Simulation summary

Task: estimate the r²SCAN+U and HSE06 result for MgMo2O2(PO4)2 (space group P1, #1).
Answer: electronic dielectric constant 4.89, phonon contribution to the static permittivity 5.81, optical refractive index 2.21, birefringence δ 1.099, reflectance R (hν < E_g) 0.142 and high-frequency polarizability α_∞ 25.3 Å³ per formula unit

Q: What does HSE06 give for double perovskite cesium sodium bismuth chloride?
A: The electronic dielectric constant is 2.93, the optical refractive index is 1.71, the birefringence δ is 0.000, the reflectance R (hν < E_g) is 0.069 and the high-frequency polarizability α_∞ is 29.2 Å³ per formula unit.

Task: estimate the HSE06 result for Ba4OBr6 (space group P63mc).
Answer: electronic dielectric constant 3.26, optical refractive index 1.81, birefringence δ 0.005, reflectance R (hν < E_g) 0.082 and high-frequency polarizability α_∞ 37.2 Å³ per formula unit

Task: estimate the HSE06 result for Ca2NCl (calcium nitride chloride) (space group R-3m, #166).
Answer: electronic dielectric constant 4.08, optical refractive index 2.02, birefringence δ 0.055, reflectance R (hν < E_g) 0.114 and high-frequency polarizability α_∞ 9.16 Å³ per formula unit

Q: What does r2SCAN give for BaHgO2 (space group R-3m, #166)?
A: The electronic dielectric constant is 3.43, the phonon contribution to the static permittivity is 4.47, the optical refractive index is 1.85, the birefringence δ is 0.271, the reflectance R (hν < E_g) is 0.089 and the high-frequency polarizability α_∞ is 10.2 Å³ per formula unit.

Task: estimate the r²SCAN+U and HSE06 result for NaCrW2O8 (space group P2/c, #13).
Answer: electronic dielectric constant 4.16, phonon contribution to the static permittivity 8.44, optical refractive index 2.04, birefringence δ 0.281, reflectance R (hν < E_g) 0.117 and high-frequency polarizability α_∞ 17.0 Å³ per formula unit

Task: estimate the HSE06 result for Rb2Be2Si2O7 (space group Pnn2, #34).
Answer: electronic dielectric constant 2.35, optical refractive index 1.53, birefringence δ 0.020, reflectance R (hν < E_g) 0.044 and high-frequency polarizability α_∞ 14.1 Å³ per formula unit

Q: What does HSE06 give for SiP (silicon phosphide) (space group R-3m, #166)?
A: The electronic dielectric constant is 8.50, the optical refractive index is 2.92, the birefringence δ is 0.507, the reflectance R (hν < E_g) is 0.239 and the high-frequency polarizability α_∞ is 6.98 Å³ per formula unit.

Task: estimate the r²SCAN and r²SCAN+rVV10 result for SrAu2F12 (strontium hexafluoroaurate) (space group P-4m2, #115) (remark: has imaginary modes).
Answer: electronic dielectric constant 2.48, optical refractive index 1.57, birefringence δ 0.011, reflectance R (hν < E_g) 0.050, high-frequency polarizability α_∞ 18.9 Å³ per formula unit and frequency of the highest polar LO mode 681 1/cm

Task: estimate the r2SCAN result for Ac2Be2O5 (space group C2/c, #15).
Answer: electronic dielectric constant 4.02, lowest zone-centre optical mode frequency 61 1/cm, highest phonon frequency at Γ with the non-analytical term correction 893 1/cm and mean polar phonon frequency 82 1/cm

Q: What does PBEsol+U give for SrRuO4 (space group I41/a, #88)?
A: The electronic dielectric constant is 4.92, the phonon contribution to the static permittivity is 20.1, the optical refractive index is 2.22, the birefringence δ is 0.020, the reflectance R (hν < E_g) is 0.143 and the high-frequency polarizability α_∞ is 11.6 Å³ per formula unit.

Task: estimate the r²SCAN and r²SCAN+rVV10 result for CuIn3Se5 (space group P1, #1).
Answer: electronic dielectric constant 8.56, phonon contribution to the static permittivity 3.29, optical refractive index 2.92, birefringence δ 0.049, reflectance R (hν < E_g) 0.241 and high-frequency polarizability α_∞ 41.0 Å³ per formula unit

Q: What does HSE06 give for calcite (calcium carbonate)?
A: The electronic dielectric constant is 2.54, the optical refractive index is 1.59, the birefringence δ is 0.164, the reflectance R (hν < E_g) is 0.052 and the high-frequency polarizability α_∞ is 4.97 Å³ per formula unit.
Experimentally, it has an electronic permittivity of 2.63 (in the basal plane, infrared reflectance), a refractive index of 1.59 (293 K, average value) and a size of the birefringence of 0.169 (calcite, single crystal, representative value for natural mineral).

Task: estimate the HSE06 result for ZnAlON (space group Pmc21, #26).
Answer: electronic dielectric constant 3.97, optical refractive index 1.99, birefringence δ 0.018, reflectance R (hν < E_g) 0.110 and high-frequency polarizability α_∞ 5.27 Å³ per formula unit

Task: estimate the r2SCAN result for Sr6Nb2O11 (space group P1).
Answer: electronic dielectric constant 3.75, phonon contribution to the static permittivity 12.4, optical refractive index 1.94, birefringence δ 0.022, reflectance R (hν < E_g) 0.102 and high-frequency polarizability α_∞ 33.4 Å³ per formula unit

Q: What does r²SCAN and r²SCAN+rVV10 give for AgAlGeTe4 (space group I-4, #82)?
A: The electronic dielectric constant is 10.2, the phonon contribution to the static permittivity is 2.05, the optical refractive index is 3.19, the birefringence δ is 0.038, the reflectance R (hν < E_g) is 0.274 and the high-frequency polarizability α_∞ is 39.0 Å³ per formula unit.

Task: estimate the HSE06 result for FeCl3 (space group P312).
Answer: electronic dielectric constant 4.03, optical refractive index 2.01, birefringence δ 0.284, reflectance R (hν < E_g) 0.112 and high-frequency polarizability α_∞ 11.1 Å³ per formula unit

Q: What does HSE06 give for 2H-CuAlO2 (space group P63/mmc)?
A: The electronic dielectric constant is 4.58, the optical refractive index is 2.14, the birefringence δ is 0.263, the reflectance R (hν < E_g) is 0.132 and the high-frequency polarizability α_∞ is 5.14 Å³ per formula unit.
In experiments on CuAlO2 (R-3m), the electronic permittivity is 3.6 (single crystal, along c, refractive index from interference fringes).

Q: What does r2SCAN give for MgHgSe2 (space group I-42d, #122)?
A: The electronic dielectric constant is 6.49.

Q: What does PBEsol+U give for La2CuPdO6 (space group P21/c, #14)?
A: The electronic dielectric constant is 9.39, the phonon contribution to the static permittivity is 13.8, the optical refractive index is 3.06, the birefringence δ is 0.114, the reflectance R (hν < E_g) is 0.258 and the high-frequency polarizability α_∞ is 21.7 Å³ per formula unit.

Task: estimate the HSE06 result for YScIn2O6 (space group R3, #146).
Answer: electronic dielectric constant 3.97, optical refractive index 1.99, birefringence δ 0.051, reflectance R (hν < E_g) 0.110 and high-frequency polarizability α_∞ 15.4 Å³ per formula unit

Q: What does HSE06 give for ZrSe2 (zirconium diselenide) (space group P63mc, #186)?
A: The electronic dielectric constant is 9.20, the optical refractive index is 3.03, the birefringence δ is 0.981, the reflectance R (hν < E_g) is 0.254 and the high-frequency polarizability α_∞ is 13.6 Å³ per formula unit.

Q: What does HSE06 give for SrCuSbSe3 (space group P21/m)?
A: The electronic dielectric constant is 9.38, the optical refractive index is 3.06, the birefringence δ is 0.558, the reflectance R (hν < E_g) is 0.258 and the high-frequency polarizability α_∞ is 26.7 Å³ per formula unit.

Q: What does HSE06 give for CuZnV2O7 (space group C2, #5)?
A: The electronic dielectric constant is 3.96, the optical refractive index is 1.99, the birefringence δ is 0.127, the reflectance R (hν < E_g) is 0.110 and the high-frequency polarizability α_∞ is 17.2 Å³ per formula unit.

Task: estimate the HSE06 result for KReO4 (potassium perrhenate) (space group I41/a, #88).
Answer: electronic dielectric constant 2.59, optical refractive index 1.61, birefringence δ 0.037, reflectance R (hν < E_g) 0.055 and high-frequency polarizability α_∞ 8.40 Å³ per formula unit
Experiment gives it a refractive index of 1.643 (tetragonal, at 589 nm).

Q: What does r²SCAN+rVV10 with independent particles and r²SCAN+rVV10's gap give for wurtzite CdSe (space group P63mc) (on the r2SCAN+rVV10 structure)?
A: The electronic dielectric constant is 6.63.
Measurements on CdSe (P63mc) find an electronic permittivity of 6.1 (wurtzite, directional average).

Q: What does HSE06 give for Ba3Fe2TeO9 (space group P63mc)?
A: The electronic dielectric constant is 4.38, the optical refractive index is 2.09, the birefringence δ is 0.048, the reflectance R (hν < E_g) is 0.125 and the high-frequency polarizability α_∞ is 26.1 Å³ per formula unit.

Task: estimate the r²SCAN and r²SCAN+rVV10 result for BaAg2SiSe4 (space group I-42m, #121) (remark: has imaginary modes).
Answer: electronic dielectric constant 6.63, phonon contribution to the static permittivity 3.99, optical refractive index 2.58, birefringence δ 0.241, reflectance R (hν < E_g) 0.194 and high-frequency polarizability α_∞ 32.0 Å³ per formula unit

Task: estimate the r2SCAN result for Li5TaO5 (space group C2/c).
Answer: electronic dielectric constant 3.03, phonon contribution to the static permittivity 6.58, optical refractive index 1.74, birefringence δ 0.071, reflectance R (hν < E_g) 0.073 and high-frequency polarizability α_∞ 10.9 Å³ per formula unit

Q: What does r2SCAN give for BaTiGeO5 (space group C2/c, #15) (remark: has imaginary modes)?
A: The electronic dielectric constant is 4.48, the optical refractive index is 2.12, the birefringence δ is 0.217, the reflectance R (hν < E_g) is 0.128, the high-frequency polarizability α_∞ is 14.0 Å³ per formula unit and the frequency of the highest polar LO mode is 806 1/cm.

Q: What does HSE06 give for Ag2GeF6 (space group P21/c)?
A: The electronic dielectric constant is 2.29, the optical refractive index is 1.51, the birefringence δ is 0.011, the reflectance R (hν < E_g) is 0.042 and the high-frequency polarizability α_∞ is 9.18 Å³ per formula unit.

Task: estimate the HSE06 result for RbLaSe2 (space group R-3m, #166).
Answer: electronic dielectric constant 4.67, optical refractive index 2.16, birefringence δ 0.247, reflectance R (hν < E_g) 0.135 and high-frequency polarizability α_∞ 17.7 Å³ per formula unit